Compound	Space group	Case	experimental value	Theory	Result
AlB2-type NbB<sub>2</sub>	-	uniaxial strain ε = +0.5% along [0001]	unstrained NbB2 (C32, hexagonal, P6/mmm): resistivity 12 μΩ cm; unstrained NbB2 (P6/mmm): resistivity 12 μΩ cm (295 K, handbook value), electron–phonon coupling constant 0.36 (polycrystal, by McMillan's formula, McMillan formula from calorimetric Tc and Debye temperature)	r2SCAN	lowest zone-center optical phonon frequency (negative if imaginary) 422.5 1/cm; ρ<sub>ab</sub> (phonon-limited, 300 K) 9.969 μΩ cm; e-ph resistivity at 300 K (I ∥ c) 10.14 μΩ cm; dimensionless electron–phonon coupling λ<sub>el</sub>-ph 0.811; 300 K electron mean free path 6.497 nm
CdHgSnTe4	I-4	-	-	PET-OMat-S (machine-learned potential)	lowest zone-center optical phonon frequency (negative if imaginary) 34.56 1/cm